First-principles data

1. HfZr2In (space group P4/mmm): BEEF-vdW theoretical band gap 0.00 eV
2. tetragonal MgInGaSe$_4$ (space group #82): HSE06 theoretical band gap 2.67 eV
3. triclinic Au$_2$InGaTe$_4$ (space group #1): HSE06+D3(BJ) theoretical band gap 0.73 eV
4. tetragonal Ni$_4$Zn$_3$ (space group #139): BEEF-vdW theoretical band gap 0.00 eV
5. CsPbCuF6 (space group Imma): HSE06 theoretical band gap 1.51 eV
6. rhombohedral Ta$_2$PtTi$_3$ (space group #166): HISS theoretical band gap 0.00 eV
7. trigonal BiCo(PO$_4$)$_2$ (space group #164): r2SCAN+U theoretical band gap 1.09 eV
8. trigonal MgBe$_2$Sb$_2$ (space group #164): HSE06 theoretical band gap 0.00 eV
9. tetragonal HfVPt$_6$ (space group #123): r2SCAN theoretical band gap 0.00 eV
10. hexagonal CsHgNO$_3$Cl$_2$ (space group #194): CAM-B3LYP theoretical band gap 8.35 eV; vs observed: band gap = 3.1 eV
11. monoclinic BiAlS$_2$ (space group #4): HSE06 (remark: without spin-orbit coupling) theoretical band gap 0.91 eV
12. GaSiCN (space group P3m1): r2SCAN theoretical band gap 3.34 eV
13. trigonal Hg$_3$GeO$_2$F$_6$ (space group #164): HSE06 theoretical band gap 3.57 eV
14. monoclinic HgGaAlSiAs$_4$ (space group #7): HSE06 theoretical band gap 1.44 eV
15. Zr4CoN2 (space group Cmcm): r2SCAN theoretical band gap 0.00 eV
16. Zn(V$_{0.75}$Al$_{0.25}$)$_2$O$_4$ (space group #88), random-alloy phase: HSE06 theoretical band gap 2.81 eV
17. rhombohedral Pd$_4$Pt (space group #166): r2SCAN theoretical band gap 0.00 eV
18. Li2MgHfO4 (space group P-4m2): HSE06 theoretical band gap 5.31 eV
19. chalcopyrite CdSiAs$_2$, biaxially strained by -1% in the (100) plane: HSE06 theoretical band gap 1.48 eV; vs observed: unstrained CdSiAs2 (chalcopyrite, I-42d): band gap = 1.55 eV (298 K, direct)
20. tetragonal ordered Cd$_{0.5}$Zn$_{0.5}$Se (space group #122): r2SCAN theoretical band gap 1.36 eV; vs observed: Cd0.5Zn0.5Se (alloy, F-43m): band gap = 2.1 eV (experimental value quoted from Adachi's 2009 compilation)
21. tetragonal Tc$_2$CuIn$_8$ (space group #123): r2SCAN theoretical band gap 0.00 eV
22. La2Mn2C3 (space group C2/m): r2SCAN theoretical band gap 0.00 eV
23. orthorhombic CaTmCuSe$_3$ (space group #63): r2SCAN (remark: 4f levels left out) theoretical band gap 1.36 eV
24. cubic NaSr$_3$GeSe$_3$ (space group #217): r2SCANh theoretical band gap 2.12 eV
25. monoclinic Ca$_4$AcO(BO$_3$)$_3$ (space group #8): HSE06 theoretical band gap 5.81 eV
26. β-RuP4 (space group P-1), on the r2SCAN structure: r2SCANh theoretical band gap 1.86 eV; vs observed: band gap = 0.64 eV (h, triclinic, powder, 400 to 550 K, thermal gap, twice the resistivity activation energy, resistivity vs temperature)
27. cubic DyRhZn$_2$ (space group #225): PBEsol (remark: 4f levels left out) theoretical band gap 0.00 eV
28. orthorhombic BiSbSe$_3$: HSE06 theoretical band gap 1.31 eV
29. triclinic C$_8$H$_6$BrN$_3$O$_2$ (space group #2), biaxially strained by -2.4% in the (001) plane: DD-r2SCANH theoretical band gap 5.34 eV
30. orthorhombic MgB$_2$C$_2$ (space group #58): GW (G0W0@r2SCAN) theoretical band gap 2.41 eV
31. rhombohedral K$_4$ZnP$_2$ (space group #166): TASK theoretical band gap 3.02 eV
32. triclinic Ba$_3$La$_7$Cr$_7$Ti$_3$O$_{30}$ (space group #1): HSE06 theoretical band gap 3.34 eV